Crystal; Symmetry; System; Functional; Remark; Result; experiment
antifluorite lithium telluride; Fm-3m, #225; -; DFT-PBE; -; hole effective mass (harmonic mean over directions) 0.461 mₑ; -
HgZnSeTe; R3m, #160; -; TASK; -; hole effective mass (harmonic mean over directions) 0.141 mₑ; -
BaAlGeH; P3m1; +2% biaxial strain in the (0001) plane; DFT-PBE; -; hole effective mass (harmonic mean over directions) 0.526 mₑ; -
Nb4Fe4SbAs3; P-43m; -; revTPSS; -; "hole effective mass (harmonic mean over directions) 0.943 mₑ; mixing enthalpy with respect to F-43m NbFeSb and F-43m NbFeAs 26.13 meV/atom"; -
CsCNS; Pnma; +1% biaxial strain in the (001) plane; PBE+D3(BJ); -; hole effective mass (harmonic mean over directions) 4.816 mₑ; -
CdSnO2; P4mm, #99; at 1.5 GPa; r²SCAN+rVV10; -; hole effective mass (harmonic mean over directions) 0.681 mₑ; -
ordered Mg0.5Zn0.5O; P-4m2, #115; +2% biaxial strain in the (100) plane, other dimensions held; DFT-PBEsol; -; "hole effective mass (harmonic mean over directions) 0.775 mₑ; strain energy 7.317 meV/atom; average in-plane normal stress (+ tensile, − compressive) 5.598 GPa"; -
LuYO3; P3m1, #156; -; LDA (VWN); -; hole effective mass (harmonic mean over directions) 0.847 mₑ; -
SiGe5N8; Pm; +0.8% biaxial strain in the (001) plane; DFT-r2SCAN; doubtful; hole effective mass (harmonic mean over directions) 1.671 mₑ; -
copper aluminum diselenide (CuAlSe2); R-3m, #166; -; DFT (LDA); doubtful; hole effective mass (harmonic mean over directions) 0.554 mₑ; -
CaMg2C3N6; C2/m, #12; -; DFT (LDA); -; "hole effective mass (harmonic mean over directions) 1.030 mₑ; mixing enthalpy with respect to R-3m CaCN2 and R-3m MgCN2 11.64 meV/atom"; -
CsNaS; P4/nmm, #129; at 1 GPa; DFT-PBEsol; -; hole effective mass (harmonic mean over directions) 1.211 mₑ; -
cubic BAs; F-43m; +3% biaxial strain in the (001) plane, other dimensions held; PBE+D3(BJ); -; "hole effective mass (harmonic mean over directions) 0.220 mₑ; strain energy 24.29 meV/atom; average in-plane normal stress (+ tensile, − compressive) 8.923 GPa"; -
yttrium niobate (YNbO4); P2/c, #13; -; DFT-PBEsol; -; "hole effective mass (harmonic mean over directions) 1.716 mₑ; G_Hill 70.19 GPa; aggregate Young's modulus Y (VRH) 183.9 GPa; Poisson's ratio (Voigt–Reuss–Hill average) 0.310; longitudinal sound speed in the polycrystalline material 6.707 km/s"; -
GeTiO4; Pmn21, #31; -; DFT-PBEsol; -; hole effective mass (harmonic mean over directions) 1.657 mₑ; -
ordered Na0.75Li1.25O; P-43m, #215; -; DFT-PBEsol; doubtful; hole effective mass (harmonic mean over directions) 1.566 mₑ; -
Ga4AlP5; I-4; -; DFT-PBE; -; "hole effective mass (harmonic mean over directions) 0.232 mₑ; G_Hill 50.36 GPa; aggregate Young's modulus Y (VRH) 124.3 GPa; C11 135.2 GPa; C12 43.91 GPa"; -
MoW3S8; Imm2; -1% biaxial strain in the (010) plane; DFT (LDA); -; "hole effective mass (harmonic mean over directions) 0.652 mₑ; strain energy 3.431 meV/atom; average in-plane normal stress (+ tensile, − compressive) -3.319 GPa"; -
ordered Mg0.25Zn0.75Te; I-42m, #121; -; PBE+D3(BJ); -; hole effective mass (harmonic mean over directions) 0.242 mₑ; -
BeCdSSe; P3m1, #156; -1.5% biaxial strain in the (0001) plane; GLLB-SC; -; hole effective mass (harmonic mean over directions) 0.445 mₑ; -
rock salt calcium sulfide; -; +1.2% uniaxial strain along [001]; DFT-PBEsol; -; "hole effective mass (harmonic mean over directions) 0.476 mₑ; G_Hill 41.30 GPa; aggregate Young's modulus Y (VRH) 100.6 GPa; strain energy 1.247 meV/atom; applied uniaxial stress (σ > 0 for tension) 1.472 GPa"; -
zinc blende magnesium telluride; -; -; DFT-PBE; -; hole effective mass (harmonic mean over directions) 0.419 mₑ; -
Cs2KInI6; Fm-3m; -; GLLB-SC; doubtful; hole effective mass (harmonic mean over directions) 1.344 mₑ; -
cubic cesium lead bromide; -; +3% shear strain between [110] and [001]; GLLB-SC; -; hole effective mass (harmonic mean over directions) 0.179 mₑ; unstrained CsPbBr3 (Pnma): hole mass 0.26 m_e (angle-resolved photoelectron spectroscopy)
Pb2SnTiO6; Fm-3m, #225; at 3 GPa; DFT-r2SCAN; -; hole effective mass (harmonic mean over directions) 0.559 mₑ; -
ScGaAl2N4; P3m1, #156; -; DFT (LDA); -; hole effective mass (harmonic mean over directions) 0.910 mₑ; -
B1 magnesium oxide; -; -2.4% biaxial strain in the (111) plane; DFT-PBEsol; -; "hole effective mass (harmonic mean over directions) 0.852 mₑ; G_Hill 139.8 GPa; aggregate Young's modulus Y (VRH) 334.9 GPa; strain energy 13.95 meV/atom; average in-plane normal stress (+ tensile, − compressive) -10.33 GPa"; "unstrained MgO (Fm-3m): Young's modulus 303.4 GPa (ceramic); unstrained MgO (rock salt, Fm-3m): shear modulus 130 GPa (293 K)"
Na2TaNbO6; P4mm, #99; -; DFT-PBE; doubtful; hole effective mass (harmonic mean over directions) 1.701 mₑ; -
tetragonal rutile tin dioxide; -; +1.5% biaxial strain in the (001) plane; TPSS; -; "hole effective mass (harmonic mean over directions) 1.441 mₑ; strain energy 4.627 meV/atom; average in-plane normal stress (+ tensile, − compressive) 4.114 GPa"; -
In2GaAlO6; R3, #146; -; DFT-PBE; -; hole effective mass (harmonic mean over directions) 1.957 mₑ; -
zinc blende ZnSe; F-43m, #216; +2% uniaxial strain along [001]; rSCAN; -; "hole effective mass (harmonic mean over directions) 0.276 mₑ; strain energy 1.494 meV/atom; applied uniaxial stress (σ > 0 for tension) 1.098 GPa"; unstrained ZnSe (F-43m): hole mass 0.6 m_e (density-of-states)
antifluorite Rb2S; Fm-3m; +1.5% uniaxial strain along [001]; PW91; doubtful; hole effective mass (harmonic mean over directions) 2.734 mₑ; -